Calculated properties

Calculations on CsGaP2 (space group P2_12_12_1) with DFT (r2SCAN) yield a lattice thermal conductivity along a at 300 K by the Boltzmann equation in r2SCAN of 1.78 W/(m K), a lattice thermal conductivity along b at 300 K by the Boltzmann equation in r2SCAN of 1.88 W/(m K), a lattice thermal conductivity along c at 300 K by the Boltzmann equation in r2SCAN of 0.63 W/(m K), a free path beyond which half of the heat is carried at 300 K by the Boltzmann equation in r2SCAN of 9.3 nm, a mean lattice thermal conductivity with one isotope of each element at 300 K by the Boltzmann equation in r2SCAN of 1.44 W/(m K) and a share of the heat-carrying phonons' scattering that is by four-phonon collisions at 300 K by the Boltzmann equation in r2SCAN of 7.4 %.

With DFT (r2SCAN), we obtain for Ca3Au2Al4 (space group C2/m) an interband ε2 (0.5 eV) of 57, an interband ε2 (0.75 eV) of 37, an interband ε2 (1 eV) of 29, an interband ε2 (1.25 eV) of 26, an interband ε2 (1.5 eV) of 26 and an interband ε2 (2 eV) of 17.

Calculations on MgCd3SeTe2S (space group Pm) with PET-OMat-S (machine-learned potential) yield a lowest optical phonon at the zone centre (negative if imaginary) of 26.87 cm⁻¹.

Calculations on Pt5Ag (space group P-62m) with optB88-vdW yield a lowest optical phonon at the zone centre (negative if imaginary) of 30.39 cm⁻¹.

Calculations on TiTa5W4 (space group P4/mmm) with DFT (r2SCAN) yield a density of 16.5 g/cm³.

Calculations on TlSmSe2 (space group R-3m) with DFT (r2SCAN) (remark: 4f moments left out) yield a magnetic moment of 0.00 μB per atom.

Calculations on p-type conduction in Sr4Bi2O (space group I4mm) with HSE06+SOC yield a Seebeck coefficient at 900 K (doping 1e+18 per cm³) of 529 μV/K, a Seebeck coefficient at 900 K (doping 1e+19 per cm³) of 356 μV/K, a Seebeck coefficient at 900 K (doping 1e+20 per cm³) of 176 μV/K and a Seebeck coefficient at 900 K (doping 1e+21 per cm³) of 46 μV/K.

With DFT (r2SCAN), we obtain for IrSe2 (space group C2/m) a permittivity at 633 nm (ε1) of 15 and a permittivity at 633 nm (ε2) of 12.

Calculations on NiPd2 (space group Pnma) with DFT (r2SCAN) yield a magnetisation of 0.46 T and a spin polarisation at Fermi level of -63 %.

Calculations on RhAgZn6 (space group Pmm2) with DFT (r2SCAN) yield a unscreened plasma energy of free electrons of 6.30 eV, a least unscreened plasma energy over polarisations of 5.04 eV, a lowest plasmon of 13.07 eV, a plasmonic quality −ε1/ε2 at 633 nm of 0.42, a sunlight absorbed by an opaque piece of 33 % and a daylight through a 10 nm film of 28 %.

With r²SCANh, we obtain for GeWO4 (space group Cmmm) a formation energy of -1.90 eV per atom.

With SG4, we obtain for NiB4 (space group R-3m) a volume of 7.2 Å³ per atom.

With DFT (r2SCAN), we obtain for rock-salt ThS a unscreened plasma energy of free electrons of 5.83 eV, a lowest plasmon of 13.59 eV, a plasmonic quality −ε1/ε2 at 633 nm of 2.2, a sunlight absorbed by an opaque piece of 27 %, a daylight through a 10 nm film of 57 % and a mean interband ε2 from 800 to 2500 nm of 28.

Calculations on a magnesium atom occupying an indium lattice site in Ra2In2O5 (space group Ima2) (4b site (0.25, 0.56, 0.02)) with r²SCAN with HSE06 band edges (remark: further charges may be stable) yield a zero phonon line (electron capture at charge 0) of 1.15 eV, a relaxation energy (electron capture at charge 0) of 0.92 eV, a mean phonon energy (electron capture at charge 0) of 35 meV, a lower bound on the Huang Rhys factor (electron capture at charge 0) of 26.4 and a classical barrier to nonradiative capture (electron capture at charge 0) of 0.01 eV.

With DFT (r2SCAN), we obtain for K2ZrSi3O9 (space group P6_3/m) (remark: without LO-TO splitting) a highest zone-center phonon of 1156 cm⁻¹.

With r²SCAN and r²SCAN+rVV10, we obtain for SeF (space group P1) an electronic permittivity of 4.55, an ionic permittivity of 1.34, a refractive index of 2.13, a birefringence of 0.745, a reflectance below the gap of 0.131 and an electronic polarisability of 5.25 Å³ per formula unit.

Calculations on electrons in WMoS4 (space group Amm2) with r²SCAN+SOC (remark: The undoped crystal's own electrons and holes change the coefficient by 10 μV/K or more up to 10¹⁸ per cm³ at 900 K, and the second set's often at heavier doping and lower temperature too. Those values hang on the gap, and on giving electrons and holes the same relaxation time. r2SCAN usually makes a gap too narrow. HSE06 gives these bands a gap of 1.49 eV) yield a Seebeck coefficient at 900 K (doping 1e+18 per cm³) of -692 μV/K, a Seebeck coefficient at 900 K (doping 1e+19 per cm³) of -554 μV/K, a Seebeck coefficient at 900 K (doping 1e+20 per cm³) of -358 μV/K and a Seebeck coefficient at 900 K (doping 1e+21 per cm³) of -172 μV/K.

With hybrid DFT (HSE06), we obtain for K3PdF6 (space group P21/c) a calculated least direct gap of 2.85 eV.

Calculations on HfTi5 (space group P-62m) with DFT (r2SCAN) yield an elastic constant (C11) of 179 GPa, an elastic constant (C12) of 89.0 GPa, an elastic constant (C13) of 76.4 GPa, an elastic constant (C33) of 195 GPa and an elastic constant (C44) of 52.3 GPa.

Calculations on the (10-10) surface of VCrAlC (space group P-3m1) with DFT (r2SCAN) yield a work function of 4.41 eV.

With DFT (r2SCAN), we obtain for V6PtSn (space group Pm-3) a states at the Fermi level of 1.03 per eV per atom.

Calculations on La2Bi2OS4F (space group P-4m2) with DFT (r2SCAN) yield a field gradient Vzz (F) of 0.77 ×10²¹ V/m² and a field gradient's asymmetry (F) of 0.00.

With r²SCAN+rVV10 shifted to the HSE06 gap, we obtain for SrIn2S4 (space group Fddd) an onset of direct absorption at 1 per μm of 3.32 eV, a calculated onset above band gap of 0.11 eV, an onset of direct absorption at 10 per μm of 3.95 eV, a direct absorption at 589 nm of 0.00 per μm and an efficiency of an ideal solar cell 0.5 μm thick by direct absorption of 2.2 %.

Calculations on beta-Si3N4 (uniaxial [0001] strain of +2%) with DFT (r2SCAN) yield a lowest optical phonon at the zone centre (negative if imaginary) of 181.0 cm⁻¹, a mean lattice thermal conductivity at 300 K of 194.1 W/(m K), a lattice thermal conductivity across the c axis at 300 K of 133.4 W/(m K), a lattice thermal conductivity along the c axis at 300 K of 315.4 W/(m K) and a mean lattice thermal conductivity at 300 K with a single isotope of each element of 204.2 W/(m K). When unstrained Si3N4 (P63/m) is measured, the thermal conductivity is 69 W/(m K) (in the basal plane, 300 K). When unstrained Si3N4 (β, P63/m) is measured, the thermal conductivity is 0.3 W/(cm K), or 30 W/(m K) (ceramic, 298 K, hot-pressed) and the thermal conductivity is 180 W/(m K) (along c, individual grain in sintered ceramic, thermoreflectance microscopy).